When Ga₄La₂PdPt₃ (P4̄m2, No. 115) is calculated with r2SCAN meta-GGA, the average volume per atom is 19.5 Å³/atom.

We ran r2SCAN meta-GGA on tetragonal copper nitroprusside (C₅CuFeN₆O) and found that its net magnetic moment μ is 0.07 Bohr magnetons per atom.

We ran LAK on HfK₂O₆W (Fm3̄m, No. 225) and found that its average volume per atom is 13.1 Å³/atom.

When D019 Co₃W (P6₃/mmc, No. 194) (-1.5% biaxial strain in the (10-10) plane) is calculated with GGA-PBEsol, the net magnetic moment μ is 0.15 Bohr magnetons per atom.

We ran r2SCAN meta-GGA on Al₂CoTi₆ (P6̄2m, No. 189) and found that its average QTAIM atomic volume of Ti is 13.1 Å3, its average QTAIM atomic volume of Co is 20.7 Å3 and its average QTAIM atomic volume of Al is 23.0 Å3.

We ran r2SCAN meta-GGA on Ca₂Ge₄Pt₃Ti (P4̄m2, No. 115) and found that its average volume per atom is 18.9 Å³/atom.

When CoNiCuAl3 (Pmma) (2 + 2 superlattice) is calculated with SevenNet-0 (machine-learned potential), the average volume per atom is 12.4 Å³/atom.

We ran r2SCAN meta-GGA on Cr6Rh5Pt (Immm) and found that its maximum sphere-projected spin moment is 2.94 μ_B.

We ran r2SCAN meta-GGA on titanium(III) nitride (P6₃/mmc, No. 194) and found that its average QTAIM atomic volume of Ti is 8.6 Å3 and its average QTAIM atomic volume of N is 13.7 Å3.

We ran r2SCAN+rVV10 on Pu₂SnTe₆Tl₃ (C2/m, No. 12) and found that its orbital-resolved DOS at EF for Tl 6s (eV⁻¹ per Tl atom) is 0.016, its orbital-resolved DOS at EF for Tl 6p (eV⁻¹ per Tl atom) is 0.015, its orbital-resolved DOS at EF for Pu 6d (eV⁻¹ per Pu atom) is 0.055, its orbital-resolved DOS at EF for Pu 5f (eV⁻¹ per Pu atom) is 1.38, its orbital-resolved DOS at EF for Sn 5s (eV⁻¹ per Sn atom) is 0.070 and its orbital-resolved DOS at EF for Sn 5p (eV⁻¹ per Sn atom) is 0.012.

We ran r2SCAN meta-GGA on Ag₂Cl₈Mg₃ (C2/m, No. 12) and found that its effective mass of electrons is 0.41 m_e.

When Ag₃NiY₄ (P4/mmm, No. 123) is calculated with r2SCAN meta-GGA, the minimum Y–Ni interatomic distance is 2.98 angstrom and the minimum Y–Ag interatomic distance is 3.11 angstrom.

When Ba₂Bi₂Gd₅Te₅ (I4/mmm, No. 139) is calculated with r2SCAN meta-GGA, the crystallographic density Dx is 7.30 g/cm^3, the energy relative to the most stable decomposition products is 82 meV per atom, the cohesive energy (E_coh) is 4.39 eV per atom and the DOS at EF is 0.45 per eV per atom.

We ran r2SCAN+U shifted to the HSE06 gap on Ca₉Co₄O₂₄Y₃ (P1, No. 1) and found that its principal refractive index at 589 nm (axis inclined 29° to c) is 2.93, its real part of the refractive index at 589 nm with the electric field 21° off the b axis is 2.88 and its n(589 nm) at 35° from the a axis is 2.91.

We ran r2SCAN+rVV10 on La₈Sb₃SnTe₄ (R3̄m, No. 166) and found that its DOS(EF) (with SOC) is 0.42 per eV per atom.

We ran r2SCAN+rVV10 on SnS(100) (Pnma) on an InAs(110) (F4̄3m) substrate and found that its work of separation is 0.35 J/m2, its shortest distance across the interface is 3.22 angstrom and its interfacial dipole is -0.36 eV.

When ZnInON (Pmc21) (at 300 K) is calculated with r2SCAN meta-GGA, the median heat-carrier MFP is 130 nm, the thermal-conductivity-weighted median phonon group velocity is 2.5 km/s and the median τ of heat-carrying phonons is 46 ps.

We ran HSE06 hybrid DFT on a (101̄1)-oriented ilmenite zinc tin trioxide surface (8.7 Å film) and found that its calculated band gap is 2.99 eV. As measured, bulk ZnSnO3 (R-3) has a band gap of 3.7 eV (powder, optical absorption).

We ran GGA-PBEsol on CrLa₂NiO₆ (R3̄, No. 148) and found that its E_f is -2.54 eV per atom.

When As on Zn's site in ZnAs2O4 (P21/c) (in the growth that favours it most) is calculated with r2SCAN+rVV10 with HSE06 band edges (remark: further charges may be stable), the formation energy ΔEf with the Fermi level at the center of the bandgap is 1.79 eV.

We ran r2SCAN meta-GGA on GeRh₂Zn (Fm3̄m, No. 225) and found that its Rh 4d PDOS per atom integrated over occupied states is 8.6, its centre of gravity of the occupied Rh 4d states with respect to the Fermi energy is -3.26 eV, its Zn 3d PDOS per atom integrated over occupied states is 10, its centre of gravity of the occupied Zn 3d states with respect to the Fermi energy is -7.96 eV, its Ge 4s PDOS per atom integrated over occupied states is 1.4 and its centre of gravity of the occupied Ge 4s states with respect to the Fermi energy is -10.34 eV.

When La₃Np₂O₁₀ (P1̄, No. 2) is calculated with r2SCAN+U, the opposite-spin valence band edge below the VBM is 0.80 eV and the spin splitting between the conduction band edges is 0.52 eV.

When ordered Sn₀.₅Si₀.₅SSe (C2, No. 5) (on the lattice of GeSiS2Se2) is calculated with TASK, the calculated smallest direct gap is 2.591 eV.

We ran GGA-PBEsol on LiCdBiF6 (P3) and found that its softest optical mode frequency at q = 0 (negative if unstable) is 69.70 cm^-1, its relative permittivity εr (electronic contribution, averaged over directions) is 3.185, its n∞ (orientational average) is 1.785 and its extraordinary minus ordinary refractive index is 0.051.